DFT results

According to evGW0 from PBE, SiPN₃ (space group P2₁) has a lowest direct quasiparticle bandgap at the evGW₀ level of 6.86 eV.
According to GW (G0W0 from PBE), InAl₂P₂As (space group P3m1) has a calculated VBM–CBM gap of 1.94 eV.
At the r2SCAN meta-GGA level, lanthanum bismuth aluminum oxide (LaBiAl₂O₆) (space group Pmc2₁) shows a magnetic moment per atom of 0.00 Bohr magnetons per atom.
At the r2SCAN meta-GGA level, the Th-Ti-Ir-Al compound Th₂TiIr₃Al₈ (space group Cmcm) shows a formation energy per atom of -0.82 eV per atom.
According to r2SCAN meta-GGA, potassium gold phosphide (K₂AuP) (space group Cmcm) has an ε_elec from r2SCAN of 6.31.
According to r2SCAN meta-GGA, Li4LaGe2 (space group R-3m) has a mean atomic volume of 19.6 Å3/atom.
According to TPSS, anatase-type SnO₂ (space group I4₁/amd) has a calculated VBM–CBM gap of 1.62 eV. In experiments on SnO2 (P42/mnm), the band gap is 3.7 eV (n-type).
According to r2SCAN meta-GGA, lithium magnesium silicide (Li₂MgSi) (space group P6₃mc) has a crystallographic density Dx of 1.60 g/cm^3, an E_compound − E_competing phases of -26 meV per atom, a cohesive energy per atom of 2.66 eV per atom and a DOS(EF) of 0.07 per eV per atom.
According to DFT (PBEsol), zinc oxide (ZnO) (space group F4̄3m) ((111)-plane biaxial strain: -1%) has a length of lattice vector a of 4.535 angstrom, a crystallographic density Dx of 5.799 g/cm^3, an average nearest-neighbor distance of 1.964 angstrom, a shortest O–neighbor distance in the first coordination shell of 1.964 angstrom, a longest center-to-vertex distance in the O coordination polyhedron of 1.964 angstrom and a lattice strain perpendicular to the (111) planes of 0.918 %. Measurements on unstrained ZnO (phase not stated) find a density of 5.68 g/cm³ (single crystal, hexagonal, class 6mm). Measurements on unstrained ZnO (zinc blende, F-43m) find a = 4.463 Å.
At the DFT (PBEsol) level, the Nb-Mo-Co compound NbMo₃Co₃ (space group P6̄m2) shows a formation energy per atom of -0.08 eV per atom.
According to PET-MAD-S 1.6 (machine-learned potential), antifluorite Li₂S (space group Fm3̄m) ((110)-plane biaxial strain: +3%) has a wavenumber of the lowest-lying optical phonon at the Brillouin zone centre (negative if imaginary) of 276.4 1/cm.
According to r²SCAN+U, rubidium cobalt iron oxide (Rb₃CoFe₃O₈) (space group P1) has a crystallographic density Dx of 3.83 g/cm^3.
At the r²SCAN+rVV10 level, AgAl₂SbTe₂ (space group I4̄m2) shows a crystallographic density Dx of 4.98 g/cm^3 and a cohesive energy per atom of 3.39 eV per atom.
At the r²SCAN+rVV10 level, ZnBN (space group R3̄m) shows a lowest principal plasma energy of 0.03 eV, a solar absorptivity of a planar surface of 41 %, a plasmonic figure of merit −ε′/ε″ at 633 nm of 0.49 and a reflectance R at λ = 633 nm of 55 %.
At the r²SCAN+rVV10 level, Cd2SbI (space group Pna21) shows a formation energy per atom of -0.27 eV per atom.
At the DFT (PBEsol) level, 2H-CuInO₂ (P = 2 GPa) shows a wavenumber of the lowest-lying optical phonon at the Brillouin zone centre (negative if imaginary) of 34.25 1/cm, a directionally averaged lattice thermal conductivity κL at 300 K of 26.36 W m⁻¹ K⁻¹, a 300 K lattice thermal conductivity (LTC) transverse to the c axis of 23.54 W m⁻¹ K⁻¹, a c-axis component of the lattice thermal conductivity tensor at 300 K of 32.00 W m⁻¹ K⁻¹ and a lattice thermal conductivity (κxx + κyy + κzz)/3 at 300 K with one isotope per element of 26.89 W m⁻¹ K⁻¹.
At the r2SCAN meta-GGA level, the Li-Nd-Sn compound LiNdSn₂ (space group Cmcm) shows a crystallographic density Dx of 6.63 g/cm^3, an E_compound − E_competing phases of 28 meV per atom and a DOS(EF) of 0.28 per eV per atom.
At the r²SCAN+rVV10 level, cesium gadolinium indium selenide (Cs₂GdInSe₄) (space group I4̄2m) shows a formation energy per atom of -1.46 eV per atom.
At the DFT-LDA level, RhO2 (space group P42/mnm) (on the lattice of IrO2) (remark: without LO-TO splitting) shows a highest-frequency Γ mode without LO–TO splitting of 755 1/cm.
At the PBEsol, quasi-harmonic to first order level, Yb2Ge (space group Fm-3m) shows an average linear thermal expansion coefficient at 300 K (PBEsol) of 12.7 10⁻⁶/K, an average αL (PBEsol, 300–1000 K) of 12.5 10⁻⁶/K, an average Grüneisen parameter at 300 K (PBEsol) of 1.09 and a PBEsol thermal pressure coefficient at 300 K of 1.68 MPa/K.
According to phonons alone in r²SCAN, at 300 K, yttrium rhodium silicide (YRhSi₃) (space group I4mm) has an electron MFP at 300 K from r²SCAN of 7.1 nm.
According to r2SCAN meta-GGA, Sc₄CS₂ (space group Cmmm) has a crystallographic density Dx of 3.29 g/cm^3, an E_compound − E_competing phases of 39 meV per atom and a DOS(EF) of 0.46 per eV per atom.
According to DFT (PBEsol), TiNi2Sn (space group Fm-3m) (at 4 GPa) has a mean atomic volume of 13.5 Å3/atom. Measurements on TiNi2Sn (Fm-3m) at ambient pressure find a volume of 14.11 Å³/atom (diffraction).
According to r2SCAN meta-GGA, lanthanum copper sulfide (LaCuS₂) (space group Pa3̄) has a crystallographic density Dx of 4.75 g/cm^3 and a cohesive energy per atom of 5.02 eV per atom. Experiment gives LaCuS2 (monoclinic, P21/c) a density of 5.3 g/cm³ (single crystal, X-ray density).
At the r²SCAN, of the electrons alone, at long wavelengths level, cadmium indium gallium telluride (CdInGaTe₄) (space group I4̄) shows a birefringence δ of 0.017 and a refr. index of 2.956.
According to r²SCAN+rVV10, Sr3O2I2 (space group C2/m) (remark: or more) has an effective hole mass mh* along the direction of largest mass of 50 m_e.
According to AM05, HfSnGe3SiN8 (space group Pm) has an excess enthalpy over a mechanical mixture of Pm Sn₂Ge₃SiN₈ and Pm Hf₂Ge₃SiN₈ of 1.298 meV per atom.
At the r²SCAN+rVV10 level, RbTiO₂F (space group P4/mmm) shows a K0 of 146 GPa.
According to r2SCAN meta-GGA, Eu(OH)Br2 (space group Pmmn) has a formation energy per atom of -1.84 eV per atom.
At the WC level, the Y-Mg compound YMg (space group R3̄m) shows an electronic density of states near the Fermi level (within about 0.4 eV) of 1.053 states/eV per atom.
According to r2SCAN meta-GGA, chromium beryllium phosphide (CrBeP₄) (space group P2/m) has a mean atomic volume of 14.2 Å3/atom.
According to r2SCAN meta-GGA, the (001) surface of tungsten titanium oxide (WTiO₄) (space group P2₁/c) (7.5 Å thick film) has a work function of 4.24 eV.